According to r2SCAN+U, CaVP2O7 [P-1] (at 600 K) has a lattice thermal conductivity (a) of 1.7 W/(m K), a lattice thermal conductivity (b) of 2.2 W/(m K) and a lattice thermal conductivity (c) of 1.8 W/(m K). At the r²SCAN level, ordered Mg0.75Hg0.25O [Cmmm] (evaluated at temperature T = 300 K) shows a lattice thermal conductivity (a) of 3.0 W/(m K), a lattice thermal conductivity (b) of 2.8 W/(m K) and a lattice thermal conductivity (c) of 4.8 W/(m K). At the r²SCAN level, coesite (SiO2) [C2/c] (at 300 K) shows a lattice thermal conductivity (a) of 9.1 W/(m K), a lattice thermal conductivity (b) of 6.6 W/(m K) and a lattice thermal conductivity (c) of 9.0 W/(m K). Experimentally, SiO2 (P3121) has a thermal conductivity of 10.4 W/(m K) (single crystal, along c, 300 K, TPRC recommended value from compiled measurements). Experimentally, SiO2 (α-quartz, P3121) has a thermal conductivity of 6.5 W/(m K) (single crystal, in the basal plane). According to r²SCAN, MgCu2SiSe2S2 [C2] (evaluated at temperature T = 300 K) has a lattice thermal conductivity (a) of 4.5 W/(m K), a lattice thermal conductivity (b) of 4.5 W/(m K) and a lattice thermal conductivity (c) of 4.8 W/(m K). At the r2SCAN+U level, ScCoCa3O6 [R-3c] (evaluated at temperature T = 300 K) shows a lattice thermal conductivity (a) of 6.6 W/(m K), a lattice thermal conductivity (b) of 6.6 W/(m K) and a lattice thermal conductivity (c) of 14 W/(m K). According to r²SCAN, HfCaLi2F8 [I-4] (evaluated at temperature T = 300 K) has a lattice thermal conductivity (a) of 3.8 W/(m K), a lattice thermal conductivity (b) of 3.8 W/(m K) and a lattice thermal conductivity (c) of 4.2 W/(m K). According to r²SCAN, alpha-PbO2-type GeO2 [Pbcn] (at 600 K) has a lattice thermal conductivity (a) of 13 W/(m K), a lattice thermal conductivity (b) of 11 W/(m K) and a lattice thermal conductivity (c) of 14 W/(m K). According to r2SCAN+rVV10, CdI2 [P-3m1] (at 300 K) has a lattice thermal conductivity (a) of 1.2 W/(m K), a lattice thermal conductivity (b) of 1.2 W/(m K) and a lattice thermal conductivity (c) of 0.40 W/(m K).